Calculated properties

K₃AmSi₂O₇ (No. 63) / r2SCAN / average volume per atom: 16.2 Å^3/atom
Ti₁₀GaSb₅ (No. 97) / r2SCAN / average volume per atom: 18.1 Å^3/atom
indium nitride (No. 129) / r²SCAN+rVV10 / average volume per atom: 14.9 Å^3/atom; vs measured: InN (P63mc): volume = 15.39 Å³/atom (diffraction)
LaAg₅Te₄ (No. 12) / PET-OMAD-S (machine-learned potential) / average volume per atom: 26.9 Å^3/atom
Rb₃Co₂F₇ (No. 139) / r²SCAN+U / average volume per atom: 15.6 Å^3/atom
inverse Heusler Fe2CoSi (F-43m) / PBEsol / average volume per atom: 10.6 Å^3/atom
NbN₂F₅ (No. 44) / r²SCAN+rVV10 / average volume per atom: 16.0 Å^3/atom
Sr₃As₂O₈ (No. 166) / PBEsol / average volume per atom: 13.9 Å^3/atom
EuAu₂Al₂ (No. 129) / r2SCAN / average volume per atom: 20.6 Å^3/atom
Ba4PuS6 (R-3c) / r²SCAN+rVV10 / average volume per atom: 29.4 Å^3/atom
Sr4Sb3 (I-43d) / r²SCAN+rVV10 / average volume per atom: 35.1 Å^3/atom
Sc6As4TeS (C2/m) / PET-MAD-S 1.6 (machine-learned potential) / average volume per atom: 20.8 Å^3/atom
Ba₂Cu₂RuO₆ (No. 12) / r2SCAN / average volume per atom: 14.2 Å^3/atom
gallium oxide (No. 60), -1% uniaxial strain along [001] / MACE-MPA-0 (machine-learned potential) / average volume per atom: 9.7 Å^3/atom; vs measured: unstrained Ga2O3 (C2/m): volume = 10.44 Å³/atom (273 K, diffraction)
Sr₃Nb₂As₄ (No. 12) / r2SCAN / average volume per atom: 26.9 Å^3/atom
H₈TiP₂F₆ (No. 164) / SevenNet-l3i5+D3(BJ) (machine-learned potential) / average volume per atom: 10.2 Å^3/atom